Computed values

CuSrSb [P63/mmc], substitutional Sn impurity at the Sb site by r2SCAN+rVV10 with HSE06 band edges -> transition level above valence band (0/-1) 0.01 eV, transition level below conduction band (0/-1) 0.40 eV
Sc2MgGe2 [P4/mbm] by DFT-r2SCAN -> elastic constant (C11) 159 GPa, elastic constant (C12) 50.5 GPa, elastic constant (C13) 51.5 GPa, elastic constant (C33) 152 GPa, elastic constant (C44) 79.9 GPa, elastic constant (C66) 79.5 GPa
TiWSiN [Pmm2] by DFT-HSE06 (remark: doubtful: it includes the strain energy of another functional's geometry) -> formation energy -0.43 eV per atom
rhombohedral AlLaO3 [R-3c], temperature: 300 by DFT-r2SCAN -> lattice thermal conductivity along c at 300 K by the Boltzmann equation in r2SCAN 11.48 W/(m K); vs lab value: thermal conductivity = 11.5 W/(m K) (295 K, dc heated bar)
rhombohedral FeBiO3 [R3c] by vdW-DF-cx -> volume 12.2 Å³ per atom; vs lab value: volume = 12.36 Å³/atom (296 K, diffraction)
Rb3TeSe2 [P-62m] by r2SCAN+rVV10 -> field gradient Vzz (Te) 85.2 ×10²¹ V/m², field gradient's asymmetry (Te) 0.00, field gradient Vzz (Se) 62.9 ×10²¹ V/m², field gradient's asymmetry (Se) 0.00
rhombohedral BiBaO3, holes in the valence band by r2SCAN + spin-orbit coupling (remark: The undoped crystal's own electrons and holes change the coefficient by 10 μV/K or more up to 10¹⁸ per cm³ at 300 K, up to 10²⁰ at 600 K and up to 10²⁰ at 900 K, and the second set's often at heavier doping and lower temperature too. Those values, of which some even have their sign reversed, hang on the gap, and on giving electrons and holes the same relaxation time. r2SCAN usually makes a gap too narrow. HSE06 gives these bands a gap of 0.67 eV) -> Seebeck coefficient at 900 K (doping 1e+18 per cm³) -61 μV/K, Seebeck coefficient at 900 K (doping 1e+19 per cm³) -27 μV/K, Seebeck coefficient at 900 K (doping 1e+20 per cm³) 212 μV/K, Seebeck coefficient at 900 K (doping 1e+21 per cm³) 137 μV/K
Pt5RhHf2 [Pbam] by DFT-r2SCAN -> wavelength (dip in reflectance) 550 nm, reflectance (dip in reflectance) 49 %
MnSb3 [Im-3] by r2SCAN+rVV10 -> magnetic moment 0.00 μB per atom
Zr2SbP [P63/mmc], electron transport by HSE06 + spin-orbit coupling -> highest power factor over relaxation time (300 K) 6.1 ×10¹⁰ W/(m K² s), highest power factor over relaxation time (600 K) 13 ×10¹⁰ W/(m K² s), highest power factor over relaxation time (900 K) 21 ×10¹⁰ W/(m K² s)
Kr [Im-3m] by HSE06+D3 -> calculated band gap 8.64 eV; vs lab value: Kr (solid, Fm-3m): band gap = 11.61 eV
VCa2O4 [I-42d] by r2SCAN+U -> vibrational free energy (50 K) 64 meV/atom, vibrational free energy (100 K) 62 meV/atom, vibrational free energy (200 K) 53 meV/atom, vibrational free energy (298 K) 36 meV/atom, vibrational free energy (600 K) -52 meV/atom, vibrational free energy (1000 K) -225 meV/atom